First-principles data

| formula | space group | system | functional | remark | result | observed |
|---|---|---|---|---|---|---|
| sodium metastannate | C2/c | - | r²SCAN | - | 44 component of the elastic stiffness tensor in Voigt notation 45.3 GPa; 55 component of the elastic stiffness tensor in Voigt notation 44.1 GPa; 66 component of the elastic stiffness tensor in Voigt notation 76.4 GPa; 15 component of the elastic stiffness tensor in Voigt notation -0.4 GPa; 25 component of the elastic stiffness tensor in Voigt notation 3.0 GPa; 35 component of the elastic stiffness tensor in Voigt notation 1.2 GPa | - |
| ZnBeC | F-43m | - | G0W0 from r2SCAN (with r2SCAN's spin-orbit coupling added) | - | calculated direct bandgap E_g,dir (G0W0 with SOC) 2.99 eV; calculated E_g,dir − E_g (G0W0+SOC) 1.19 eV | - |
| La2NiPdO6 | C2/m | - | r²SCAN | - | AFM–PM transition temperature T_N 108 K; mean-field estimate of the ordering temperature 133 K; bandwidth of spin-wave excitations 37 meV | - |
| NASICON-type RbSn2P3O12 | - | Ba_Rb, site 3a at 0 0 0, in the growth that favours it most | r2SCAN with HSE06 band edges | - | E_form at the VBM (q = +1) -3.60 eV; E_form at the VBM (q = -1) 6.26 eV | - |
| trifluorophosphine | Ama2 | at 8 GPa | rev-vdW-DF2 | - | electron band mass 2.08 mₑ | - |
| Rb2FrSiF7 | P4/mbm | - | r2SCAN shifted to the HSE06 gap | - | ordinary refractive index at 589 nm 1.47; refractive index n in the crystallographic c direction at λ = 589 nm 1.48 | - |
| GdSbTe | P4/nmm | - | r2SCAN+rVV10 | - | cohesive energy per atom 4.51 eV/atom; density 7.95 g/cm^3; ΔH_f (incl. SOC) -1.316 eV/atom | - |
| C40 vanadium disilicide | P6422 | - | r²SCAN | - | real part ε_1 of the complex permittivity for 633 nm light 13; dielectric loss factor ε″ at 633 nm wavelength 23 | - |
| CaAg3Al2 | Cmmm | - | r²SCAN | - | formation energy -0.28 eV/atom | - |
| titanium aluminum carbide 312 | P63/mmc | - | r²SCAN | - | shear modulus 138 GPa; Young's modulus 325 GPa; Poisson's ratio 0.18; density 4.25 g/cm^3; inverse volume compressibility 167 GPa; universal elastic anisotropy (A_U) 0.04 | shear modulus = 124 GPa, Young's modulus = 300 GPa (312 MAX phase), Poisson's ratio = 0.2 (295 K, pulse-echo ultrasound), density = 4.25 g/cm³ (hexagonal MAX phase, theoretical density), bulk modulus = 156 GPa (MAX phase) |
| tetrafluorosilane | C2/c | +1% biaxial strain in the (001) plane | r2SCAN+D3(BJ) | - | calculated minimum direct band gap 8.935 eV | - |
| rhombohedral BFO | - | Bi 4f7/2 core level | HSE06 | - | core-level binding energy referenced to the VBM 155.36 eV | - |
| Fe2Nb | Fd-3m | double counting: fixed, bands: pbesol, kelvin: 300 | PBEsol+DMFT at 300 K with a fixed double counting | - | magnetic-ion PDOS normalized to the total DOS at the poorer DMFT gap edge (0 when the gap is absent or determined by a wide band) 0.00 % | - |
| BaAcAlTe4 | P21/m | - | r2SCAN+rVV10 | - | E_above_hull 22 meV atom⁻¹; cohesive energy per atom 4.33 eV/atom; density 5.86 g/cm^3; ΔH_f (incl. SOC) -1.487 eV/atom | - |
| LaPdSn | P-62m | - | PBEsol with spin–orbit coupling | - | electron-phonon interaction constant λ_el-ph 0.16; relative contribution of the three lowest phonon branches to λ 24 %; critical temperature for superconductivity 0.00 K; anisotropic superconducting transition temperature 0.00 K; γ (with electron-phonon mass enhancement) 2.1 mJ/(K² mol of formula units); Fermi-level density of states g(E_F) summed over spin 0.26 per eV per atom | - |
| TlCm5Se8 | I-4 | - | r2SCAN+rVV10 | - | E_VBM − E_VBM(opposite spin) 0.06 eV; absolute difference between majority- and minority-spin CBM energies 0.09 eV | - |
| monoclinic zirconium dioxide | P21/c | Sc_Zr-Al_Zr | HSE06 | - | metastable double acceptor level (2-/1-) above E_v 1.22 eV; metastable double acceptor level (2-/1-) below E_c 3.99 eV | - |
| Pd5CrSb | P4/mmm | - | r²SCAN | - | total DOS at the Fermi energy calculated with SOC 0.54 per eV per atom | - |
| NO22Zr6S5F15 | P1 | start: HSE06 | GW (G0W0 from HSE06) | - | calculated energy gap 6.80 eV | - |
| bismuth selenite | P21/c | H_i, in the growth that favours it most | r2SCAN with HSE06 band edges | - | defect formation energy with E_F halfway between the VBM and CBM 0.77 eV | - |
| NiBaN3 | C2/m | conduction electrons | r2SCAN with spin–orbit coupling | The undoped crystal's own electrons and holes change the coefficient by 10 μV/K or more up to 10¹⁹ per cm³ at 600 K and up to 10²⁰ at 900 K, and the second set's often at heavier doping and lower temperature too. Those values hang on the gap, and on giving electrons and holes the same relaxation time. r2SCAN usually makes a gap too narrow. HSE06 gives these bands a gap of 1.66 eV; The electrons are so heavy that they may hop rather than move in bands, which the calculation assumes | thermoelectric power at 600 K and a carrier density of 1e+18 cm⁻³ -143 μV/K; thermoelectric power at 600 K and a carrier density of 1e+19 cm⁻³ -387 μV/K; thermoelectric power at 600 K and a carrier density of 1e+20 cm⁻³ -362 μV/K; thermoelectric power at 600 K and a carrier density of 1e+21 cm⁻³ -162 μV/K | - |
| Ga2BaAs2 | P21/c | - | HSE06 | - | total magnetic moment per atom 0.00 μ_B/atom | - |
| Bi6TeO12 | R-3 | - | MACE-MPA-0 (machine-learned potential) | - | formation energy -1.39 eV/atom | - |
| V13S24 | P-31m | - | r²SCAN | - | calculated energy gap 0.00 eV | - |